Computed values

When SrAlSiN3 (space group P21) is calculated with an estimate of Ce³⁺'s light (r²SCAN+U ΔSCF and a learned potential's force constants), the estimated Stokes shift of the Ce³⁺ emission is 0.50 eV and the estimated PL linewidth of each Ce(III) doublet component at T = 300 K is 280 meV. When crystalline Ta$_{3}$TiN$_{4}$ deposited on a-HfO$_{2}$, with 4.5 O/nm² at the interface is calculated with DFT (r2SCAN) (remark: a learned potential made the glass), the separated-electrode WF is 6.061 eV. When P-6m2 TaN(10-10) on R-3m SrSn2As2(0001) is calculated with r²SCAN+rVV10, the work of separation is 0.499 J/m^2, the shortest nearest-neighbour distance across the interface is 2.51 Å and the contact potential is 1.65 eV. When Rb$_{2}$ZrF$_{4}$Cl$_{2}$ (space group No. 12) is calculated with SevenNet-0 (machine-learned potential), the Hill-averaged shear modulus G$_{H}$ is 7.13 GPa, the Young's modulus E in the Hill approximation is 18.28 GPa, the Hill-averaged Poisson ratio is 0.283, the speed of sound (longitudinal, polycrystalline) is 2.714 km s⁻¹, the v$_{t}$ (polycrystal) is 1.494 km s⁻¹ and the elastic Debye temperature θ$_{D}$ is 172.7 K. We ran DFT (r2SCAN) on RbAlSe$_{2}$O$_{8}$ (space group No. 164) (P = 8 GPa) and found that its average volume per atom is 13.4 Å^3/atom. We ran hybrid DFT (HSE06) on C$_{11}$H$_{13}$N$_{5}$NiOS$_{4}$ (space group No. 4) and found that its theoretical minimum direct band gap is 2.19 eV and its theoretical energy gap including spin-orbit interaction is 2.14 eV. When Cu$_{13}$Ge$_{3}$WS$_{16}$ (space group No. 218) is calculated with DFT (r2SCAN), the average Cu vibrational frequency ω$_{av}$ is 126 cm-1, the average Ge vibrational frequency ω$_{av}$ is 200 cm-1, the average W vibrational frequency ω$_{av}$ is 160 cm-1 and the average S vibrational frequency ω$_{av}$ is 279 cm-1. We ran r²SCAN+U+rVV10 on chromium molybdenum fluoride (CrMoF$_{7}$) (space group No. 14) and found that its magnetic moment is 0.00 Bohr magnetons per atom. When conduction electrons in Li$_{2}$SiF$_{6}$ (lithium hexafluorosilicate) (space group No. 150) is calculated with r²SCAN with spin–orbit coupling, the S (600 K, doping 1e+18 cm⁻³) is -531 μV K⁻¹, the S (600 K, doping 1e+19 cm⁻³) is -335 μV K⁻¹ and the S (600 K, doping 1e+20 cm⁻³) is -154 μV K⁻¹. When K2PuAl2Sb4 (space group C2/m) is calculated with r²SCAN+rVV10, the distance between the nearest aluminum and antimony atoms is 2.66 Å, the distance between the nearest plutonium and antimony atoms is 3.08 Å and the distance between the nearest potassium and antimony atoms is 3.61 Å. We ran r²SCAN+U on LaCuFeO$_{4}$(O$_{2}$) (space group No. 1) and found that its B/G is 2.53, its speed of longitudinal sound waves is 4.80 km s⁻¹, its transverse acoustic velocity is 2.44 km s⁻¹, its average elastic wave velocity v$_{m}$ is 2.74 km s⁻¹, its Debye temperature is 340 K and its minimum lattice thermal conductivity is 0.94 W/(m·K). When AlSiP$_{3}$ (space group No. 62) is calculated with DFT (r2SCAN), the c-axis hole effective mass is 0.32 mₑ, the effective mass of holes in the a direction is 0.33 mₑ and the hole mass along the b-axis is 4.5 mₑ. We ran r²SCAN+rVV10 with HSE06 band edges on Zn vacancy in MgZnSe2 (space group P-4m2) (in the growth that favours it most) and found that its energy of defect formation with the Fermi level at the gap centre is 1.62 eV. We ran DFT (PBEsol) on GaAl$_{5}$P$_{5}$Sb (space group No. 156) and found that its theoretical electronic band gap is 0.00 eV. We ran DFT (r2SCAN) on hafnium zirconium titanium nitride (Hf$_{3}$Zr$_{3}$TiN$_{8}$) (space group No. 166) and found that its number of electrons in occupied 5d states per Hf atom is 2.2, its hafnium 5d band centre (filled states only, Fermi level at zero) is -4.70 eV, its number of electrons in occupied 4d states per Zr atom is 2.3, its zirconium 4d band centre (filled states only, Fermi level at zero) is -4.30 eV, its number of electrons in occupied 3d states per Ti atom is 2.2 and its titanium 3d band centre (filled states only, Fermi level at zero) is -4.56 eV. We ran GW (G0W0 from HSE06) on beryllium cadmium telluride (BeCd$_{2}$Te$_{3}$) (space group No. 156) (cell parameters taken from BeZn$_{2}$Te$_{3}$) and found that its theoretical E$_{g}$^dir is 2.902 eV. We ran DFT (r2SCAN) on intermetallic Mg$_{2}$Ag$_{3}$Au$_{3}$ (space group No. 71) and found that its DOS(E$_{F}$) is 0.27 per eV per atom. When niobium gallium carbide (Nb$_{4}$GaC$_{2}$) (space group No. 166) is calculated with DFT (r2SCAN), the N_4d(E$_{F}$) of Nb in states/(eV·Nb atom) is 0.67, the N_4s(E$_{F}$) of Ga in states/(eV·Ga atom) is 0.014, the N_4p(E$_{F}$) of Ga in states/(eV·Ga atom) is 0.15 and the N_2p(E$_{F}$) of C in states/(eV·C atom) is 0.054. When ordered Hf$_{0.5}$Ti$_{0.5}$S$_{3}$ (space group No. 6) (temperature: 300 K) is calculated with r²SCAN+rVV10, the median heat-carrier speed in the least thermally conductive direction is 1.8 km s⁻¹ and the median lifetime of the phonons responsible for heat conduction along the hardest heat-flow direction is 75 ps. We ran DFT (r2SCAN) on lithium silver zinc fluoride (Li$_{2}$AgZnF$_{6}$) (space group No. 1) and found that its hull distance is 40 meV/atom, its cohesive energy is 3.68 eV atom⁻¹ and its mass density is 4.43 g/cm^3. When Fm-3m BaF2(111) on Cm AlGa3N4(010) [wurtzite (11-20)] is calculated with r²SCAN+rVV10, the work of separation is 1.19 J/m^2, the shortest nearest-neighbour distance across the interface is 1.78 Å and the interface dipole Δ is -1.77 eV. We ran DFT (r2SCAN) on K$_{2}$Ti$_{2}$F$_{4}$Br$_{3}$Cl (space group No. 107) (remark: doubtful: the run may have ended in a false, metastable or unconverged electronic or spin state) and found that its theoretical electronic band gap is 0.00 eV. We ran RPBE on the (010) facet of intermetallic FeRh$_{6}$In$_{3}$ (space group No. 11) and found that its O adsorption energy (RPBE) is 0.45 eV, its CO adsorption energy (RPBE) is -1.88 eV and its E$_{ads}$(O) − E$_{ads}$(CO) (RPBE) is 2.34 eV. We ran DFT (r2SCAN) on amorphous W57B31Mo12 (remark: a learned potential made the glass) and found that its KG electrical resistivity at 300 K is 157 μΩ-cm. When intermetallic Nb$_{5}$Cu (space group No. 123) is calculated with DFT (r2SCAN), the N_4d(E$_{F}$) of Nb in states/(eV·Nb atom) is 0.99 and the N_3d(E$_{F}$) of Cu in states/(eV·Cu atom) is 0.20. When tantalum sulfide (Ta$_{7}$S$_{12}$) (space group No. 12) is calculated with hybrid DFT (HSE06), the maximum absolute local magnetic moment on Ta (atomic-sphere integration) is 0.47 Bohr magnetons. When strontium nickel silver silicide (SrNiAgSi$_{2}$) (space group No. 22) is calculated with DFT (PBEsol), the average volume per atom is 17.7 Å^3/atom. We ran DFT (PBEsol) on LiNbF$_{6}$ (lithium hexafluoroniobate) (space group No. 148) and found that its theoretical E$_{g}$^dir is 5.433 eV. We ran r²SCAN+rVV10 on anti-Th3P4-type Nd$_{4}$Sb$_{3}$ (remark: 4f levels left out) and found that its theoretical energy gap including spin-orbit interaction is 0.00 eV. When calcium technetium oxide (Ca$_{3}$TcO$_{6}$) (space group No. 148) is calculated with hybrid DFT (HSE06), the maximum absolute local magnetic moment on Tc (atomic-sphere integration) is 0.55 Bohr magnetons. We ran r²SCAN+rVV10 on the (100) facet of LuPS$_{4}$ (lutetium thiophosphate) (space group No. 14) (S termination above S and S, from the bulk band edges) and found that its surface ionization energy is 6.67 eV. We ran r²SCAN with HSE06 band edges on a scandium vacancy defect in scandium tungsten nitride (ScWN$_{3}$) (space group No. 11) (atomic chemical potentials pinned by the products of host decomposition) and found that its formation energy at the VBM for charge state +3 is 1.01 eV, its formation energy at the VBM for charge state +2 is 2.29 eV, its formation energy at the VBM for charge state 0 is 5.78 eV, its formation energy at the VBM for charge state -1 is 7.12 eV and its formation energy at the VBM for charge state -3 is 9.29 eV.